Calculations on intermetallic TaTi3Co12 (Immm) (at p = 4.5 GPa) with PBEsol+DMFT yield an electronic specific heat coefficient of 120.45 mJ/(mol K²).
Calculations on Hf0.63Ti0.19Al0.18O1.91 glass with r2SCAN+rVV10 (remark: a learned potential made the glass) yield a vibrational entropy at 300 K of 2.23 k_B per atom and a ZPVE of 72.6 meV atom⁻¹.
With DFT (r2SCAN), we obtain for intermetallic Ag6In3Al (P2_1/m) an E_above_hull of 64 meV atom⁻¹, a cohesive energy per atom of 2.80 eV atom⁻¹, a density of states at the Fermi energy of 0.30 per eV per atom, a bare Sommerfeld coefficient of 7.1 mJ/(mol K²) and a D_calc of 8.99 g/cc.
Calculations on intermetallic YPd9Ga2 (P4/mmm) with DFT (r2SCAN) yield an E_above_hull of 41 meV atom⁻¹, a cohesive energy per atom of 4.48 eV atom⁻¹, a density of states at the Fermi energy of 0.66 per eV per atom, a bare Sommerfeld coefficient of 18.6 mJ/(mol K²) and a D_calc of 10.58 g/cc.
Calculations on intermetallic CaAuIn (Pnma) with DFT (r2SCAN) yield a constant-volume heat capacity at 50 K of 36.6 J/(mol K), a constant-volume heat capacity at 100 K of 60.0 J/(mol K), a constant-volume heat capacity at 200 K of 70.5 J/(mol K), a constant-volume heat capacity at 298 K of 72.9 J/(mol K), a constant-volume heat capacity at 600 K of 74.4 J/(mol K) and a constant-volume heat capacity at 1000 K of 74.7 J/(mol K).
Calculations on NaCl-type cesium bromide (CsBr) with PET-OMAD-S (machine-learned potential) yield an αV/3 (300 K) of 38.90 ×10⁻⁶ K⁻¹, a mode-averaged Grüneisen parameter at T = 300 K of 1.581, a Cp at 300 K of 52.28 J/(mol K) and an entropy at 298.15 K of 117.84 J/(mol K). Experimentally, CsBr (CsCl type, Pm-3m) has a Grüneisen parameter of 2.008 (single crystal, 286 K, ultrasonic pulse). Experimentally, CsBr (Pm-3m) has a linear thermal expansion coefficient of 47.1 10⁻⁶/K (283 K), a heat capacity of 52.9 J/(mol K) (298 K) and a standard entropy of 113.05 J/(mol K) (298 K).
With r2SCAN+rVV10, quasi-harmonic to first order, at constant pressure, with the electrons' part, if any, we obtain for CuGeAsTe (R3m) a heat capacity at constant pressure at 300 K (r2SCAN) of 96.4 J/(mol K).
With r2SCAN+rVV10, we obtain for Ba6Te5S (C2/m) a constant-volume heat capacity at 50 K of 181 J/(mol K), a constant-volume heat capacity at 100 K of 259 J/(mol K), a constant-volume heat capacity at 200 K of 288 J/(mol K), a constant-volume heat capacity at 298 K of 294 J/(mol K), a constant-volume heat capacity at 600 K of 298 J/(mol K) and a constant-volume heat capacity at 1000 K of 299 J/(mol K).
With PBEsol+DMFT, we obtain for zirconium niobium aluminum carbide (Zr3NbAl2C2) (P3m1) an electronic specific heat coefficient of 6.880 mJ/(mol K²).
With r2SCAN+rVV10, we obtain for Ba3GaS4Cl (Pnma) a constant-volume heat capacity at 50 K of 86.4 J/(mol K), a constant-volume heat capacity at 100 K of 152.1 J/(mol K), a constant-volume heat capacity at 200 K of 197.1 J/(mol K), a constant-volume heat capacity at 298 K of 210.6 J/(mol K), a constant-volume heat capacity at 600 K of 220.5 J/(mol K) and a constant-volume heat capacity at 1000 K of 223.2 J/(mol K).
Calculations on aluminum (Al) with DFT-PBEsol yield an αV/3 (300 K) of 19.70 ×10⁻⁶ K⁻¹, a mode-averaged Grüneisen parameter at T = 300 K of 2.046, a Cp at 300 K of 23.89 J/(mol K) and an entropy at 298.15 K of 26.98 J/(mol K). In experiments on it, the linear thermal expansion coefficient is 23.6 10⁻⁶/K (fcc), the Grüneisen parameter is 2.17 (298 K, from thermal expansion data), the heat capacity is 24 J/(mol K) (298 K, pure) and the standard entropy is 28.3 J/(mol K) (298.15 K, evaluated compilation).
Calculations on intermetallic Y3Pt2Ga9 (Immm) with DFT (r2SCAN) yield an E_above_hull of 11 meV atom⁻¹, a cohesive energy per atom of 4.28 eV atom⁻¹, a density of states at the Fermi energy of 0.28 per eV per atom, a bare Sommerfeld coefficient of 9.1 mJ/(mol K²), a D_calc of 8.33 g/cc and a formation energy with SOC of -0.757 eV atom⁻¹.
With r2SCAN+rVV10, we obtain for potassium lanthanum bismuth telluride (K2LaBiTe4) (P2/m) a 50 K vibrational entropy of 75.2 J/(mol K), a 100 K vibrational entropy of 176.8 J/(mol K), a 200 K vibrational entropy of 304.0 J/(mol K), a 298 K vibrational entropy of 381.6 J/(mol K), a 600 K vibrational entropy of 520.0 J/(mol K) and a 1000 K vibrational entropy of 621.6 J/(mol K).
Calculations on intermetallic Ba4Sr3 (P6/mmm) with DFT (r2SCAN) yield an E_above_hull of 32 meV atom⁻¹, a cohesive energy per atom of 1.92 eV atom⁻¹, a density of states at the Fermi energy of 0.84 per eV per atom, a bare Sommerfeld coefficient of 13.86 mJ/(mol K²) and a D_calc of 2.93 g/cc.
With PBEsol+DMFT, we obtain for hafnium molybdenum nitride (HfMo3N4) (Pm-3m) an electronic specific heat coefficient of 17.328 mJ/(mol K²).
Calculations on intermetallic Mg4Au3Sn (R-3m) with DFT (r2SCAN) yield an E_above_hull of 73 meV atom⁻¹, a cohesive energy per atom of 3.00 eV atom⁻¹, a density of states at the Fermi energy of 0.28 per eV per atom, a bare Sommerfeld coefficient of 5.28 mJ/(mol K²), a D_calc of 8.93 g/cc and a formation energy with SOC of -0.456 eV atom⁻¹.